Computed values

Calculations on anti-bixbyite Mg3N2 with r2SCAN yield an energy of formation of -0.92 eV per atom. In experiments on Mg3N2 (Ia-3), the formation enthalpy is -460.8 kJ/mol (298 K). Calculations on CrV5 (Cmmm) with r2SCAN+rVV10 yield an energy of formation of 0.01 eV per atom. With r2SCAN, we obtain for Ba2Ga4Ge3Mg (P-4m2) an energy of formation of -0.39 eV per atom. With SOGGA, we obtain for MgMn2NAs (Cmcm) (remark: doubtful: it includes the strain energy of another functional's geometry) an energy of formation of -0.42 eV per atom. Calculations on C8H13ClN4O3 (C2) with r2SCAN+rVV10 yield an energy of formation of -0.41 eV per atom. With r2SCAN, we obtain for MnSb2S4 (Pnma) an energy of formation of -0.53 eV per atom. With SevenNet-l3i5 (machine-learned potential), we obtain for Mn6Mo2W (Fmmm) an energy of formation of 0.03 eV per atom. With SevenNet-l3i5+D3(BJ) (machine-learned potential), we obtain for ordered Zn0.6Mg0.4S0.8Se0.2 (I-4m2) an energy of formation of -1.06 eV per atom. Calculations on HfSTe (R-3m) with optB88-vdW (remark: doubtful: it includes the strain energy of another functional's geometry) yield an energy of formation of -1.33 eV per atom. With r2SCAN+rVV10, we obtain for Cd3SSe2 (Cc) an energy of formation of -0.74 eV per atom. Calculations on monoclinic CaO5Si2 with rVV10 yield an energy of formation of -2.99 eV per atom. Measurements on CaO5Si2 (P-1) find a formation enthalpy of -2483 kJ/mol (by high-temperature oxide melt calorimetry). Calculations on AsEuNaS4 (Ama2) with r2SCAN yield an energy of formation of -1.13 eV per atom.